DFT results

Within DFT-r2SCAN, WFe3Ni12 in P4/mmm (remark: the magnetic order is undecided) is found to have a maximum magnetic moment on an individual atom of 3.24 μB, a magnetization of 0.00 T, a modulus of the electron spin polarization P(E_F) of 0.00 % and a ferromagnetic stabilization energy relative to the lowest competing magnetic order of -3 meV per magnetic atom.
Within r2SCAN+U, K2Cu3(SeO3)4 in C2/m, monoclinic is found to have a maximum magnetic moment on an individual atom of 0.71 μB, a magnetization of 0.00 T and a ferromagnetic stabilization energy relative to the lowest competing magnetic order of -12 meV per magnetic atom.
Within DFT-r2SCAN, YTiN in Cmm2, orthorhombic is found to have a maximum magnetic moment on an individual atom of 0.27 μB, a magnetization of 0.02 T and a modulus of the electron spin polarization P(E_F) of 4 %.
Cu3WO6 in Pa-3, cubic was studied in r2SCAN+U, where its maximum magnetic moment on an individual atom equals 0.68 μB, its magnetization equals 0.00 T and its ferromagnetic stabilization energy relative to the lowest competing magnetic order equals -15 meV per magnetic atom.
Cs2Ti9Pb5Bi6 in Fmmm, orthorhombic was studied in r2SCAN+rVV10 (remark: the magnetic order is undecided), where its maximum magnetic moment on an individual atom equals 0.78 μB, its magnetization equals 0.04 T, its modulus of the electron spin polarization P(E_F) equals 6 % and its ferromagnetic stabilization energy relative to the lowest competing magnetic order equals 0.0 meV per magnetic atom.
Within DFT-r2SCAN, Ti2TcO6 in Imm2 is found to have a maximum magnetic moment on an individual atom of 1.54 μB, a magnetization of 0.00 T and a ferromagnetic stabilization energy relative to the lowest competing magnetic order of -80 meV per magnetic atom.
Within DFT-r2SCAN, YHf2N in P6_3/mmc, hexagonal (remark: the magnetic order is undecided) is found to have a maximum magnetic moment on an individual atom of 0.36 μB, a magnetization of 0.19 T and a modulus of the electron spin polarization P(E_F) of 13 %.
Within DFT-r2SCAN, Mn2NiPtSb2 in R3m, rhombohedral is found to have a maximum magnetic moment on an individual atom of 3.99 μB, a magnetization of 0.86 T, a modulus of the electron spin polarization P(E_F) of 44 % and a ferromagnetic stabilization energy relative to the lowest competing magnetic order of 131 meV per magnetic atom.
Within r2SCAN+U, AlVO3 in R-3, rhombohedral (remark: the magnetic order is undecided) is found to have a maximum magnetic moment on an individual atom of 1.49 μB and a magnetization of 0.00 T.
VRu3 in P6_3/mmc, hexagonal was studied in DFT-r2SCAN, where its maximum magnetic moment on an individual atom equals 0.52 μB, its magnetization equals 0.07 T, its modulus of the electron spin polarization P(E_F) equals 12 % and its ferromagnetic stabilization energy relative to the lowest competing magnetic order equals 8 meV per magnetic atom.
Cu2Hg2SnO5 in P1 was studied in r2SCAN+rVV10, where its maximum magnetic moment on an individual atom equals 0.60 μB, its magnetization equals 0.00 T and its modulus of the electron spin polarization P(E_F) equals 0.00 %.
Within DFT-r2SCAN, L12 VPt3 is found to have a maximum magnetic moment on an individual atom of 1.69 μB, a magnetization of 0.27 T, a modulus of the electron spin polarization P(E_F) of 61 % and a ferromagnetic stabilization energy relative to the lowest competing magnetic order of 43 meV per magnetic atom. Experiment gives it a saturation moment per atom of 0.0253 μB (Cu3Au type, atomically ordered). Experiment gives VPt3 (phase not stated) an ordered moment of 1 μB (for V, 1.7 K, atomically ordered).
Within DFT-r2SCAN, Fe2MnGa in I4/mmm, tetragonal (remark: the magnetic order is undecided) is found to have a maximum magnetic moment on an individual atom of 3.52 μB, a magnetization of 2.01 T, a modulus of the electron spin polarization P(E_F) of 65 % and a ferromagnetic stabilization energy relative to the lowest competing magnetic order of 1 meV per magnetic atom.
Within DFT-r2SCAN, Y2MgMoO6 in P21/c (remark: the magnetic order is undecided) is found to have a maximum magnetic moment on an individual atom of 1.02 μB, a magnetization of 0.00 T and a ferromagnetic stabilization energy relative to the lowest competing magnetic order of -1 meV per magnetic atom.
Cu12Cd6Sn5MoTe17Se6Br in P1, triclinic was studied in r2SCAN+rVV10 (remark: the magnetic order is undecided), where its maximum magnetic moment on an individual atom equals 1.98 μB, its magnetization equals 0.03 T and its ferromagnetic stabilization energy relative to the lowest competing magnetic order equals 0.0 meV per magnetic atom.
lithium iron fluorosulfate in P-1, triclinic was studied in r2SCAN+U, where its maximum magnetic moment on an individual atom equals 3.42 μB, its magnetization equals 0.00 T and its ferromagnetic stabilization energy relative to the lowest competing magnetic order equals -3 meV per magnetic atom.
Within r2SCAN+U, Mg2VO4 in I4_1/amd, tetragonal (remark: the magnetic order is undecided) is found to have a maximum magnetic moment on an individual atom of 0.76 μB, a magnetization of 0.16 T and a ferromagnetic stabilization energy relative to the lowest competing magnetic order of 0.0 meV per magnetic atom.
Ta2Mn in I4/mcm, tetragonal was studied in DFT-r2SCAN, where its maximum magnetic moment on an individual atom equals 1.97 μB, its magnetization equals 0.33 T, its modulus of the electron spin polarization P(E_F) equals 15 % and its ferromagnetic stabilization energy relative to the lowest competing magnetic order equals 48.4 meV per magnetic atom.
Within DFT-r2SCAN, Mn2CoAl2B2 in Cmmm, orthorhombic is found to have a maximum magnetic moment on an individual atom of 2.33 μB, a magnetization of 0.00 T, a modulus of the electron spin polarization P(E_F) of 0.00 % and a ferromagnetic stabilization energy relative to the lowest competing magnetic order of -56 meV per magnetic atom.
Within DFT-r2SCAN, In7Ga24VN32 in P-43m, cubic (remark: the magnetic order is undecided) is found to have a maximum magnetic moment on an individual atom of 1.45 μB, a magnetization of 0.03 T, a modulus of the electron spin polarization P(E_F) of 84 % and a ferromagnetic stabilization energy relative to the lowest competing magnetic order of 0.0 meV per magnetic atom.
Ti2V2O7 in C2/m, monoclinic was studied in r2SCAN+U, where its maximum magnetic moment on an individual atom equals 1.53 μB, its magnetization equals 0.00 T and its ferromagnetic stabilization energy relative to the lowest competing magnetic order equals -3 meV per magnetic atom.
Within r2SCAN+rVV10, silver chromium diselenide in R3m, rhombohedral is found to have a maximum magnetic moment on an individual atom of 2.91 μB, a magnetization of 0.00 T and a ferromagnetic stabilization energy relative to the lowest competing magnetic order of -2 meV per magnetic atom. Experimentally, it has an ordered moment of 2.58 μB (layered R3m, ordered Ag, for Cr, 1.5 K, neutron powder diffraction) and a saturation moment per atom of 0.7 μB (hexagonal delafossite-type, polar R3m, single crystal, in a saturating field, pulsed-field magnetization).
Within DFT-r2SCAN, MnFe in P4/nmm, tetragonal is found to have a maximum magnetic moment on an individual atom of 3.45 μB, a magnetization of 0.00 T, a modulus of the electron spin polarization P(E_F) of 0.00 % and a ferromagnetic stabilization energy relative to the lowest competing magnetic order of -137 meV per magnetic atom.
Within DFT-r2SCAN, GdSc3O6 in Ibca, orthorhombic (remark: the magnetic order is undecided) is found to have a maximum magnetic moment on an individual atom of 6.82 μB, a magnetization of 0.64 T and a ferromagnetic stabilization energy relative to the lowest competing magnetic order of 0.0 meV per magnetic atom.
MnCo2Ir in P4mm was studied in DFT-r2SCAN, where its maximum magnetic moment on an individual atom equals 3.62 μB, its magnetization equals 0.95 T, its modulus of the electron spin polarization P(E_F) equals 28 % and its ferromagnetic stabilization energy relative to the lowest competing magnetic order equals -21 meV per magnetic atom.
Within r2SCAN+U, ZnCo3Fe7GeO16 in Cm, monoclinic is found to have a maximum magnetic moment on an individual atom of 3.96 μB, a magnetization of 0.90 T and a ferromagnetic stabilization energy relative to the lowest competing magnetic order of -126 meV per magnetic atom.
Pb15Zr16RuO48 in P1, triclinic was studied in DFT-r2SCAN (remark: the magnetic order is undecided), where its maximum magnetic moment on an individual atom equals 1.23 μB, its magnetization equals 0.02 T and its ferromagnetic stabilization energy relative to the lowest competing magnetic order equals 0.0 meV per magnetic atom.
MgV2N3 in P63/mcm was studied in DFT-r2SCAN (remark: the magnetic order is undecided), where its maximum magnetic moment on an individual atom equals 0.39 μB, its magnetization equals 0.01 T, its modulus of the electron spin polarization P(E_F) equals 58 % and its ferromagnetic stabilization energy relative to the lowest competing magnetic order equals 0.0 meV per magnetic atom.
Fe2TiO5 in Cmc21 was studied in r2SCAN+U, where its maximum magnetic moment on an individual atom equals 3.68 μB, its magnetization equals 0.00 T and its ferromagnetic stabilization energy relative to the lowest competing magnetic order equals -186 meV per magnetic atom.
Within DFT-r2SCAN, Mn2Ni3Ga in C2/m, monoclinic is found to have a maximum magnetic moment on an individual atom of 3.73 μB, a magnetization of 1.52 T, a modulus of the electron spin polarization P(E_F) of 19 % and a ferromagnetic stabilization energy relative to the lowest competing magnetic order of 34 meV per magnetic atom.
GdGaO3 in Pnma was studied in DFT-r2SCAN, where its maximum magnetic moment on an individual atom equals 6.86 μB, its magnetization equals 0.00 T and its ferromagnetic stabilization energy relative to the lowest competing magnetic order equals -2 meV per magnetic atom.
CuIn2Al2F15 in P2_1/c, monoclinic was studied in r2SCAN+rVV10, where its maximum magnetic moment on an individual atom equals 1.17 μB, its magnetization equals 0.00 T and its ferromagnetic stabilization energy relative to the lowest competing magnetic order equals -127 meV per magnetic atom.